Simulation summary

Formula & Space group & System & Theory & Result & measured \\
\hline
Li2AgIn & F-43m & - & GGA-PBEsol & lattice parameter a 6.458 Å; mass per unit volume 5.835 g/cc; average nearest-neighbor distance 2.796 Å & a = 6.572 Å (diffraction) \\
rhombohedral Sb & - & under an applied pressure of 1.5 GPa & PBE+SOC & atomic volume 30.9 Å³/atom & Sb (R-3m) at ambient pressure: volume = 30.21 Å³/atom (299 K, diffraction) \\
H-LaBO3 & P21/m & - & DD-r2SCANH with spin-orbit coupling & calculated E_gap 7.74 eV & - \\
LiThCu4 & F-43m & - & GGA-PBE & E_f -0.15 eV per atom & - \\
CdZnAsPS6 & P1 & - & PET-OMat-S+D3(BJ) (machine-learned potential) & incompressibility 29 GPa & - \\
NiSnSe & Pca21 & - & r2SCAN+rVV10 & E_f -0.38 eV per atom & - \\
Mg2CdP2 & P-3m1 & - & r2SCAN+rVV10 & mass per unit volume 3.70 g/cc; energy relative to the most stable decomposition products 68 meV per atom; cohesion energy 2.92 eV per atom & - \\
rocksalt SrS & - & - & GGA-PBE & me* 0.40 m_0 & - \\
MnAlF5 & Cmcm & - & r2SCAN+U+rVV10 & mass per unit volume 3.52 g/cc; energy relative to the most stable decomposition products 16 meV per atom & MnAlF5 (Ama2): density = 3.52 g/cm³ (pycnometry) \\
gamma-LiFeO2 & I41/amd & - & r²SCAN & E_f -1.91 eV per atom & LiFeO2 (cubic, Fm-3m): formation enthalpy = -769 kJ/mol (298 K) \\
zincblende CdSe & F-43m & - & AM05 & atomic volume 28.5 Å³/atom & CdSe (P63mc): volume = 28.05 Å³/atom (diffraction) \\
beta-KTe & P63/mmc & - & r2SCAN+rVV10 & atomic volume 40.6 Å³/atom & volume = 42.70 Å³/atom (diffraction) \\
Bi2Te3 & R-3m & 2D form, 2L & PBE+D3(BJ) & cleaving energy 0.45 J m-2 & - \\
Li3SmBi2 & P-3m1 & - & GGA-PBE & mass per unit volume 6.97 g/cc; energy relative to the most stable decomposition products -22 meV per atom; total DOS at the Fermi energy 0.07 per eV per atom & - \\
Cs2Se3S2 & P212121 & - & G₀W₀@r2SCAN (with r2SCAN's spin-orbit coupling added) & calculated smallest direct gap from G0W0 with spin-orbit coupling 2.45 eV; calculated G₀W₀+SOC gap difference Eg(direct) − Eg(fundamental) 0.00 eV & - \\
NaCaYCdF8 & I-4m2 & - & HSE & calculated E_gap 7.48 eV & - \\
LiAgAl2S4 & Pc & - & GGA-PBE & net spin moment 0.00 Bohr magnetons per atom & - \\
Zr2SnC MAX phase & P63/mmc & - & r2SCAN+rVV10 & mass per unit volume 7.25 g/cc; energy relative to the most stable decomposition products -16 meV per atom; cohesion energy 6.70 eV per atom; total DOS at the Fermi energy 0.38 per eV per atom & density = 7.2 g/cm³ (theoretical density from lattice parameters) \\
GdPd2Si2 & I4/mmm & - & r²SCAN & mass per unit volume 8.24 g/cc; energy relative to the most stable decomposition products -89 meV per atom; cohesion energy 5.27 eV per atom; total DOS at the Fermi energy 0.43 per eV per atom & - \\
LiGdPt2P2 & P-3m1 & - & r²SCAN & E_f -1.08 eV per atom & - \\
Ti2Os3Si & P-3m1 & - & r²SCAN & E_f -0.74 eV per atom & - \\
3C-SiC & - & - & GGA-PBEsol & lattice parameter a 4.359 Å; mass per unit volume 3.215 g/cc; average nearest-neighbor distance 1.888 Å; smallest first-neighbour distance of silicon 1.888 Å; longest Si–X distance (X = first-shell neighbor) 1.888 Å & a = 4.359 Å (3C, 300 K), density = 3.17 g/cm³ (β, fcc) \\
LiPdGe2 & Pbam & - & r²SCAN & net spin moment 0.00 Bohr magnetons per atom & - \\
kotulskite (PdTe) & P63/mmc & - & r2SCAN+rVV10 & DOS near EF (about ±0.2 eV) 0.483 states/eV per atom; ⟨vF⟩ 5.914 10⁵ m/s & - \\